- zinc-blende GaP [F-43m], +1% biaxial strain in the (001) plane, other dimensions held: PBEsol mean distance to the nearest neighbour 2.370 Å, shortest distance from P to its first shell of neighbours 2.370 Å, longest distance from P to its first shell of neighbours 2.370 Å
- cubic H2Lu: PET-OMAD-S (machine-learned potential) longitudinal speed of sound in a polycrystal 5.010 km/s, transverse speed of sound in a polycrystal 3.205 km/s, elastic Debye temperature 482.9 K; vs experimental value: Debye temperature = 361 K
- HfTi2C3 [I4/mmm]: r2SCAN resistivity times mean free path, ρλ (in the basal plane) 30.87 10⁻¹⁶ Ω m², resistivity times mean free path, ρλ (along c) 25.04 10⁻¹⁶ Ω m², Poisson's ratio (Hill average) 0.200, longitudinal speed of sound in a polycrystal 8.001 km/s, transverse speed of sound in a polycrystal 4.902 km/s, elastic Debye temperature 724.3 K
- AsMgO6Sb [P312, trigonal]: r2SCAN density 5.40 g/cm³, energy above competing phases 58 meV/atom, cohesive energy 4.49 eV/atom
- Cs3S4Ta [Cmc21, orthorhombic]: PBE density 3.79 g/cm³, cohesive energy 4.12 eV/atom
- InGaAsSb [P4mm]: r2SCAN calculated band gap 0.0 eV
- L12 LaPb3 [Pm-3m, cubic]: PBE volume 31 Å³/atom; vs experimental value: volume = 29.52 Å³/atom (diffraction)
- IO5TaW [Cm, monoclinic]: HSE06 calculated least direct gap 1.58 eV
- LaSi2Tc3 [P6/mmm, hexagonal]: r2SCAN energy of formation -0.4 eV/atom
- BeTe [F-43m], -1% uniaxial strain along [111]: PBE+D3(BJ) hole mass (harmonic mean over directions) 0.268 m_e
- alpha-Zr [P63/mmc], at 6 GPa: optB86b-vdW lowest optical phonon at the zone centre (negative if imaginary) 62.03 cm⁻¹
- GdLu3S6 [P21/m, monoclinic]: r2SCAN volume 22 Å³/atom; vs experimental value: volume = 22.55 Å³/atom (diffraction)
- Al3As2P [P3m1, trigonal], substitutional Fe impurity at the Al site (Fe_Al) (next to 3 As and 1 P), 1 in 12: PBE (remark: doubtful: the moment doesn't fit the electron count, so bands are partly filled on this k-mesh) net spin moment of the cell 4.549 μB, largest spin moment on one atom 3.279 μB
- HgIMnP [P3m1, trigonal]: PBEsol (remark: doubtful: it includes the strain energy of another functional's geometry) energy of formation 0.0 eV/atom
- cubic KBH4 [F-43m]: HSE06 calculated band gap 7.4 eV
- Ho2MnNiO6 [P21/c, monoclinic]: r2SCAN+U (remark: 4f moments left out) largest atomic moment 2.70 μB, magnetisation 0.54 T, lead of parallel spins over the best other order 11 meV per magnetic atom
- CeCl6Li2 [P-31m, trigonal]: the Bethe-Salpeter equation (on r2SCAN's bands) total oscillator strength of the first bright exciton 0.23 per nm³, height of the lowest singlet exciton above the lowest triplet 73.4 meV, best-polarised oscillator strength of the first bright exciton 0.3 per nm³, binding energy of the lowest singlet exciton by the Bethe-Salpeter equation 1.696 eV, height of the first bright exciton above the lowest singlet 293 meV
- hausmannite (Mn3O4): r2SCAN energy of formation -2.1 eV/atom; vs experimental value: formation enthalpy = -1387.8 kJ/mol (298 K)
- Al3Pt2 [P-3m1, trigonal]: PBE volume 16 Å³/atom
- LiPS4 [C2/m, monoclinic]: r2SCAN calculated band gap 2.8 eV
- B6N5P [R32, rhombohedral]: GFN1-xTB (tight binding) (remark: doubtful) hole mass (harmonic mean over directions) 0.710 m_e
- alpha-Sn [Fd-3m, cubic], +1.6% biaxial strain in the (110) plane, other dimensions held: r2SCAN density of states within about 0.2 eV of the Fermi level 0.043 states/eV per atom, energy relative to the unstrained cell 5.645 meV/atom, mean in-plane stress, positive in tension 1.531 GPa
- CdNa2Se2 [P2/m, monoclinic]: r2SCAN+rVV10 volume 25 Å³/atom
- matlockite-type BrCaH: r2SCAN+rVV10 change of the mean refractive index with pressure 38.61 10⁻³ per GPa, largest stress-optic coefficient 32.83 per TPa